Calculated properties

wurtzite GaN, P = 6 GPa
functional: PBEsol
lattice constant a: 3.152 Å
lattice constant c: 5.136 Å
density: 6.295 g/cm³
mean distance to the nearest neighbour: 1.927 Å
shortest distance from N to its first shell of neighbours: 1.927 Å
longest distance from N to its first shell of neighbours: 1.933 Å
lab value: GaN (P63mc) at ambient pressure: a = 3.18, c = 5.16 Å; GaN (hexagonal, P63mc) at ambient pressure: density = 6.1 g/cm³ (293 K)

LiTi2O4 in No. 141, substitutional sodium on the lithium site, 1 out of 4
functional: PBE
lattice constant a: 6.021 Å
lattice constant c: 8.525 Å
mean distance from the doped site to its 4 nearest neighbours: 2.131 Å
change in volume per atom: 2.477 %

beta-Mg2Si
functional: r2SCAN
lattice constant a: 6.328 Å
density: 2.010 g/cm³
mean distance to the nearest neighbour: 2.740 Å
shortest distance from Mg to its first shell of neighbours: 2.740 Å
longest distance from Mg to its first shell of neighbours: 2.740 Å
lab value: a = 6.338 Å (300 K), density = 1.95 g/cm³ (fluorite, calculated from lattice constant)

SnSi2 in No. 8
functional: PBEsol
lattice constant a: 15.18 Å
lattice constant b: 4.088 Å
lattice constant c: 9.782 Å
density: 3.980 g/cm³
mean distance to the nearest neighbour: 2.431 Å
β of the conventional cell: 106.0 °

Co6GeSi5 in No. 25
functional: PBEsol
lattice constant a: 2.735 Å
lattice constant b: 3.406 Å
lattice constant c: 14.34 Å
density: 7.047 g/cm³
mean distance to the nearest neighbour: 2.335 Å
shortest distance from Ge to its first shell of neighbours: 2.355 Å

TiSiC2 in No. 156
functional: r2SCAN
lattice constant a: 3.237 Å
lattice constant c: 5.143 Å
density: 3.558 g/cm³
mean distance to the nearest neighbour: 1.916 Å

KLi2Mn6O12 in P-3
functional: PBE+U
lattice constant a: 9.331 Å
lattice constant c: 2.918 Å

Hf2NbCN2 in I4mm
functional: PBEsol
lattice constant a: 3.171 Å
lattice constant c: 13.51 Å
density: 11.98 g/cm³
mean distance to the nearest neighbour: 2.217 Å

TiSb2 in No. 140
functional: PBEsol
lattice constant a: 6.635 Å
lattice constant c: 5.714 Å
density: 7.694 g/cm³
mean distance to the nearest neighbour: 2.866 Å
shortest distance from Sb to its first shell of neighbours: 2.871 Å
longest distance from Sb to its first shell of neighbours: 2.893 Å
lab value: a = 6.649, c = 5.798 Å (tetragonal CuAl2-type, 298 K, single crystal X-ray diffraction)

Sr4CuCoN4 in No. 12, under biaxial strain of +1% in the (001) plane
functional: r2SCAN
lattice constant a: 13.24 Å
lattice constant b: 3.872 Å
lattice constant c: 7.571 Å
density: 4.758 g/cm³
mean distance to the nearest neighbour: 2.094 Å
shortest distance from Co to its first shell of neighbours: 1.671 Å

AlB2P2As in No. 119
functional: PBEsol
lattice constant a: 3.438 Å
lattice constant c: 15.22 Å
density: 3.425 g/cm³
mean distance to the nearest neighbour: 2.082 Å

Heusler HfNi2Ga
functional: PBEsol
lattice constant a: 5.994 Å
density: 11.28 g/cm³
mean distance to the nearest neighbour: 2.595 Å
lab value: a = 6.045 Å (diffraction)